Computed values

InYAl2N4 (I-4) by LDA => average volume per atom 12.8 Å^3/atom
Lu2HgS4 (Fd-3m) by r²SCAN => average volume per atom 24.3 Å^3/atom
Li2AuIn (F-43m) by PBEsol => average volume per atom 16.6 Å^3/atom; vs measured: volume 16.90 Å³/atom (diffraction)
Mg2SI2 (P3m1) by r2SCAN+D3 => average volume per atom 29.3 Å^3/atom
CuAl3 (I4/mmm) by LDA => average volume per atom 14.4 Å^3/atom
K5Co2F12 (C2/m) by r2SCAN+U => average volume per atom 16.2 Å^3/atom
CuZnGa (F-43m) by r²SCAN => average volume per atom 15.5 Å^3/atom
LiZnAlF6 (P-31c) by PBE => average volume per atom 10.5 Å^3/atom
Rb4CoO2I2 (Immm) by r2SCAN+rVV10 => average volume per atom 34.6 Å^3/atom
AcTeF (P4/nmm) by r2SCAN+rVV10 => average volume per atom 25.5 Å^3/atom
Li2AlB2 (R-3m) by r2SCAN+rVV10 => average volume per atom 12.3 Å^3/atom
CsAu (Pm-3m), under biaxial strain of +2.4% in the (110) plane by AM05 => average volume per atom 38.3 Å^3/atom; vs measured: unstrained CsAu (Pm-3m): volume 38.71 Å³/atom (diffraction)
LaTi(BO3)2 (R-3) by r²SCAN => average volume per atom 11.5 Å^3/atom
Cr3C2 (Cmcm) by PBE => average volume per atom 8.9 Å^3/atom; vs measured: Cr3C2 (Pnma): volume 8.98 Å³/atom (diffraction)
ZrWN (P3m1) by PBE => average volume per atom 14.1 Å^3/atom
wurtzite BeO (P6_3mc), pressurized to 20 GPa by Tersoff (force field) => average volume per atom 6.8 Å^3/atom; vs measured: BeO (P63mc) at ambient pressure: volume 6.90 Å³/atom (diffraction)